Q: What does r2SCAN give for TmB2C2 [P4/mbm]?
A: The modulus of rigidity is 134 GPa, the Young's modulus is 326 GPa, the Poisson's ratio ν is 0.22, the volumetric mass density is 7.28 g/cc, the hydrostatic bulk modulus is 169 GPa and the universal anisotropic index is 1.0.

Task: estimate the r2SCAN+U result for ZnNiFe4O8 [R3m] (absolute temperature 600 K).
Answer: lattice thermal conductivity 3.0 W/m·K, lattice thermal conductivity κ_pure of isotopically pure material 3.0 W/m·K, lattice thermal conductivity at a grain size of 100 nm 2.5 W/m·K, thermal diffusivity due to phonons 0.84 mm²/s, isochoric heat capacity Cv 3.59 MJ/(m³ K) and anharmonic phonon linewidth as a percentage of phonon frequency (weighted by heat capacity) 6.2

Q: What does r2SCAN+SOC give for holes in D022 TaAl3 [I4/mmm] (remark: The undoped crystal's own electrons and holes change the coefficient by 10 μV/K or more up to 10²¹ per cm³ at 300 K, up to 10²¹ at 600 K and up to 10²¹ at 900 K, and the second set's often at heavier doping and lower temperature too. Those values, of which some even have their sign reversed, hang on the overlap, and on giving electrons and holes the same relaxation time. HSE06 gives these bands no gap)?
A: The Seebeck coefficient at 300 K and a carrier concentration of 1e+18 cm⁻³ is -13 μV K⁻¹, the Seebeck coefficient at 300 K and a carrier concentration of 1e+19 cm⁻³ is -13 μV K⁻¹, the Seebeck coefficient at 300 K and a carrier concentration of 1e+20 cm⁻³ is -8 μV K⁻¹ and the Seebeck coefficient at 300 K and a carrier concentration of 1e+21 cm⁻³ is 37 μV K⁻¹.

Task: estimate the r2SCAN shifted to the HSE06 gap result for SrP5 [P21].
Answer: n(0) 3.14, high-frequency dielectric constant 9.88, n at 589 nm 3.48, optical anisotropy Δn in the long-wavelength limit 0.576, 589 nm birefringence 1.164 and photon energy at which the direct absorption coefficient reaches 1 μm⁻¹ 1.22 eV

Task: estimate the r2SCAN result for HfPt6Zn [P4/mmm].
Answer: average QTAIM atomic volume of Hf 11.1 Å³, average QTAIM atomic volume of Pt 17.0 Å³ and average QTAIM atomic volume of Zn 10.1 Å³

Task: estimate the PET-OMAD-S+D3(BJ) (machine-learned potential) result for a sheet of Ga2TeSe [C2/m] (2 layers).
Answer: cleavage energy E_cl 0.5 J m-2

Task: estimate the PET-OMAD-S (machine-learned potential) result for Ga2S3 [Imm2].
Answer: incompressibility 31 GPa
When Ga2S3 (Cc) is measured, the bulk modulus is 47 GPa (powder, high-pressure X-ray diffraction).

Q: What does r2SCAN give for Ca2AuZn3Al4 [P-4m2]?
A: The spectral extent of optical hyperbolicity is 0.00 eV and the mean imaginary part of the interband dielectric function from 800 to 2500 nm is 25.

Q: What does r2SCAN give for Sc2RuAg [Fm-3m]?
A: The Drude plasma frequency is 5.31 eV, the √⟨v_F²⟩ is 5.81 ×10⁵ m/s and the electrical resistivity times electron MFP is 10.4 ×10⁻¹⁶ Ω m².

Q: What does r2SCAN+U+rVV10 give for Cs2VI2Cl4 [Immm]?
A: The Cl 3p orbital occupancy per atom is 5.5 and the band center ε_3p − E_VBM of occupied Cl states is -2.68 eV.

Q: What does PBEsol give for Co9ZnGa2 [P4/mmm] ((001) in-plane biaxial strain of -1.5%)?
A: The mean density of states in a window of roughly ±0.4 eV centred on E_F is 1.438 states/eV per atom, the spin polarisation near the Fermi level is -72.85 %, the highest spin magnetic moment among all atomic sites is 1.499 Bohr magnetons, the strain energy is 2.165 meV/atom and the mean biaxial stress (tension positive) is -2.260 GPa.

Task: estimate the r2SCAN+rVV10 result for NaCuUTe3 [Cmcm].
Answer: theoretical band gap E_g 0.5 eV

Task: estimate the r2SCAN result for CsNaLiYBi2 [Pbcm].
Answer: heat of formation -0.7 eV atom⁻¹

Task: estimate the RPA@r2SCAN result for HfTaZr [P4/nmm] (remark: doubtful: it includes the strain energy of another functional's geometry).
Answer: heat of formation 0.2 eV atom⁻¹

Q: What does r2SCAN+rVV10 give for C16H14N2O4 [P-1]?
A: The C44 is 15.5 GPa, the C55 is 16.6 GPa, the C66 is 35.0 GPa, the C14 is -12.2 GPa, the C15 is 7.6 GPa and the C16 is -17.7 GPa.

Task: estimate the r2SCAN result for Ca4Bi2O9 [P63/m].
Answer: modulus of rigidity 34 GPa and Young's modulus 90 GPa

Q: What does HSE06 give for HgGa2O4 [Fd-3m]?
A: The theoretical band gap E_g is 2.2 eV.

Task: estimate the r2SCAN result for ZrTi2O [Cmmm].
Answer: Zr 4d orbital occupancy per atom 3.0, occupied Zr 4d band center relative to the Fermi level -1.72 eV, Ti 3d orbital occupancy per atom 2.8, occupied Ti 3d band center relative to the Fermi level -1.56 eV, O 2p orbital occupancy per atom 4.9 and occupied O 2p band center relative to the Fermi level -7.29 eV

Task: estimate the an estimate of Ce³⁺'s light (r2SCAN+U ΔSCF and a learned potential's force constants, scaled to measurement) result for CaSc2O4 [Pnma].
Answer: est. Ce(III) 5d-to-4f transition energy in emission 2.25 eV

Task: estimate the r2SCAN+rVV10 result for La6NiSb2 [P-62m].
Answer: incompressibility 46 GPa

Q: What does r2SCAN+rVV10 give for NaInThBr6 [P-31c]?
A: The magnitude of C_Q(In) is 10.3 MHz, the highest In NQR frequency is 1.71 MHz, the electric field gradient V_zz at Th is -0.45 ×10²¹ V/m², the η of the EFG at Th is 0.00, the magnitude of C_Q(Th) is 33.9 MHz and the highest Th NQR frequency is 10.2 MHz.

Q: What does r2SCAN give for ScAuGa5 [P4/mmm] (remark: metallic, and in good metals electrons carry most of the heat)?
A: The Pugh's ratio B/G is 4.49, the longitudinal elastic wave velocity (v_l) is 3.76 km/s, the transverse sound velocity is 1.56 km/s, the Debye sound velocity v_D is 1.76 km/s, the Debye temperature (Θ_D) is 200 K and the lower limit of lattice thermal conductivity is 0.56 W/m·K.

Task: estimate the HSE06+SOC result for CB electrons in MgCdZn2Te4 [I-42m].
Answer: Seebeck coefficient at 300 K and a carrier concentration of 1e+18 cm⁻³ -242 μV K⁻¹, Seebeck coefficient at 300 K and a carrier concentration of 1e+19 cm⁻³ -87 μV K⁻¹ and Seebeck coefficient at 300 K and a carrier concentration of 1e+20 cm⁻³ -41 μV K⁻¹

Q: What does r2SCAN give for Y3AlN [Pm-3m]?
A: The λ_dip (reflectance) is 500 nm and the reflectivity at the dip is 49 %.

Task: estimate the r2SCAN result for Y2OSeF2 [P63/m].
Answer: energy separation between the two highest valence bands 0.00 eV

Q: What does r2SCAN+rVV10 give for cubic LuMg(100)/C49 ZrSi2(010)?
A: The separation work is 4.19 J m-2, the shortest nearest-neighbor distance across the interface is 2.87 angstrom and the Φ(film) − Φ(substrate) is -2.22 eV.

Task: estimate the r2SCAN result for La2Rh2Sn [C2/c].
Answer: mean atomic volume 24 Å3/atom

Q: What does r2SCAN+rVV10 with HSE06 band edges give for O vacancy in HTeO3 [Pna21] (site 4a at 0.15 0.84 0.22, in equilibrium with the phases into which the crystal would decompose) (remark: further charges may be stable)?
A: The defect formation enthalpy with the Fermi energy at midgap is 0.54 eV.

Task: estimate the PBEsol+SOC result for Cu2HfIn [Fm-3m].
Answer: ħΩ_p 5.5 eV, RMS Fermi speed 0.75 ×10⁶ m/s, Fermi-level density of states g(E_F) summed over spin 0.32 per eV per atom, electron-phonon coupling parameter λ_ep 0.29, transport e-ph coupling strength (λ_tr) 0.33 and λ_tr-weighted median phonon energy 10 meV

Q: What does LDA give for CaLa2Zn6 [P6/mmm]?
A: The mean density of states in a window of roughly ±0.2 eV centred on E_F is 0.843 states/eV per atom.

Task: estimate the HSE06 result for RaSi6ON8 [Imm2].
Answer: theoretical E_g (direct) 5.91 eV, bandgap calculated with spin–orbit coupling (SOC) 5.69 eV and theoretical spin-orbit-corrected direct band-gap energy 5.91 eV

Task: estimate the r2SCAN result for Ca3MnN3 [Cmcm].
Answer: electric field gradient V_zz at Mn 4.70 ×10²¹ V/m², η of the EFG at Mn 0.17, magnitude of C_Q(Mn) 37.5 MHz and highest Mn NQR frequency 11.2 MHz